DFT results

Crystal  Space group  Case  Functional  Remark  Result  experimental value
AlB2-type ZrB2  P6/mmm  +0.5% biaxial strain in the (10-10) plane  optB86b-vdW  -  DOS within ~0.2 eV of E_F 0.104 states/eV per atom; elastic strain energy 0.879 meV per atom; average in-plane stress (tensile positive) 2.912 GPa  -
Be-doped cubic BN (10^19.5 cm⁻³) grown at 1700 °C with an anion share of 1  -  -  Ours   (r2SCAN)  an upper limit  log10 of the compensating charge concentration in cm⁻³ 12  -
h-TiAl2  -  -  PET-OMAD-S (machine-learned potential)  -  lowest zone-center optical phonon frequency (negative if imaginary) 213.3 1/cm  -
corundum-type In2S3  -  -  PBEsol  -  V/N 22 Å3/atom  volume = 21.83 Å³/atom (diffraction)
YSb  P63/mmc  -  r2SCAN+rVV10  -  V/N 29 Å3/atom  YSb (Fm-3m): volume = 29.28 Å³/atom (diffraction)
BaIn2Ga2  I4/mmm  wavelength: 633, thickness: 10  r2SCAN, from the optical spectrum  -  intraband plasma energy ħω_p 4.09 eV  -
FeRuO4  Cmmm  -  PET-OMat  -  isochore slope dP/dT at 300 K computed with a machine-learned force field 3.36 MPa/K  -
Lu2ScGe2  P4/mbm  -  r2SCAN  -  crystallographic density D_x 8.33 g/cm3; energy relative to the most stable decomposition products 57 meV per atom; cohesive energy (E_coh) 4.95 eV/atom; DOS(E_F) 0.67 per eV per atom  -
HfZr2N3  P2/m  -1.5% biaxial strain in the (001) plane  PBE  -  DOS within ~0.4 eV of E_F 0.309 states/eV per atom; elastic strain energy 7.489 meV per atom; average in-plane stress (tensile positive) -6.807 GPa  -
Mo2Cu3Ga8  I-43d  -  r2SCAN  -  √⟨v_F²⟩ 3.84 10⁵ m/s  -
Ge5Si  I-4m2  -  PBE  -  V/N 23 Å3/atom  -
Ca defect in 1e17 cm⁻³ doped Ga18In18N36 of thickness 250 nm  -  -  HSE06 with charge correction, band edges from PBE+U corrected to HSE06  -  energy level above the valence-band maximum (VBM) 0.5292 eV  -